DFT results

Crystal, Symmetry, Method, Result, experiment
Sr3GaN3, R3m, HSE06, calculated minimum direct band gap 1.98 eV; calculated Eg^SOC 1.92 eV, -
K3SnF7, Cm, HSE06, calculated minimum direct band gap 6.73 eV; calculated Eg^SOC 6.60 eV; calculated minimum vertical band gap in the presence of SOC 6.74 eV, -
La2ScVS6, P2_1/c, r²SCAN, calculated minimum direct band gap 0.46 eV, -
Na4NiF6, R-3c, HSE06, calculated minimum direct band gap 6.52 eV, -
GeTeCl2, Pnna, HSE06, calculated minimum direct band gap 1.88 eV, -
Ba2ZrTiO6, Fm-3m, r²SCAN, calculated minimum direct band gap 2.81 eV, -
ilmenite-type magnesium metagermanate, -, HSE06, calculated minimum direct band gap 6.08 eV, "MgGeO3 (Pbca): optical gap 5.68 eV (polycrystal, 295 K, diffuse reflectance)"
Ba4ZrO6, R-3c, r²SCAN, calculated minimum direct band gap 3.59 eV, -
Y2Sc4C3S3, C2/c, HSE06, calculated minimum direct band gap 1.13 eV; calculated Eg^SOC 0.51 eV, -
MgCoF4, I4_1md, HSE06, calculated minimum direct band gap 5.23 eV, -
EuGdCuO4, I4mm, HSE06, calculated minimum direct band gap 2.98 eV, -
KZnAs, P6_3/mmc, HSE06, calculated minimum direct band gap 1.24 eV, -
LiAmSiO4, P2_1/c, r²SCAN, calculated minimum direct band gap 0.81 eV; calculated Eg^SOC 0.47 eV, -
C12H18BrNO3, P2_1, r²SCAN+rVV10, calculated minimum direct band gap 3.72 eV, -
Fr2LiAcCl6, Fm-3m, r²SCAN+rVV10, calculated minimum direct band gap 5.71 eV; calculated Eg^SOC 5.70 eV; calculated minimum vertical band gap in the presence of SOC 5.70 eV, -
boron nitride (BN), P-6m2, HSE06, calculated minimum direct band gap 5.95 eV, "BN (hexagonal (layered), P63/mmc): smallest direct gap 6.42 eV (film, 300 K, photocurrent excitation spectroscopy)"